compound	space group	system	functional	volume per atom [Å³ per atom]	observed
spinel ZnFe2O4	Fd-3m	-	DFT-PBE	10.9	volume 10.74 Å³/atom (diffraction)
Ge₂ZrSiO₆	Pmm2	-	DFT-PBEsol	12.1	-
RbBS₄	C2/c	-	r2SCAN+rVV10	24.7	-
rock-salt CaSe	Fm-3m	-	HSEsol	25.4	-
Ta3SI7	Cm	-	r2SCAN+rVV10	30.5	-
Ti2CN	P4/mmm	-	DFT (r2SCAN)	9.8	-
BaAs₃	C2/m	-	r2SCAN+rVV10	27.4	-
α-GeTe	-	(0001) plane strained biaxially by -2%	DFT-PBEsol	25.6	unstrained GeTe (Fm-3m): volume 27.27 Å³/atom (diffraction)
AgIr₃	Pm-3m	-	DFT-PBE	15.1	-
NaMnCd₃P₃	R3m	-	r2SCAN+rVV10	21.4	-
full-Heusler HfNi₂Sn	-	-	DFT (LDA)	14.4	volume 15.19 Å³/atom (diffraction)
Mn2Co2As2N	I4/mmm	-	DFT (r2SCAN)	13.5	-
HfSi₃C₄	P3m1	-	DFT-PBE	11.3	-
CdGaSbSe	R3m	-	r2SCAN+rVV10	28.4	-
ScVCrH₇	Cmcm	-	DFT (r2SCAN)	6.7	-
PtGeSe	Pmn21	-	r2SCAN+rVV10	19.0	PtGeSe (Pca21): volume 18.24 Å³/atom (diffraction)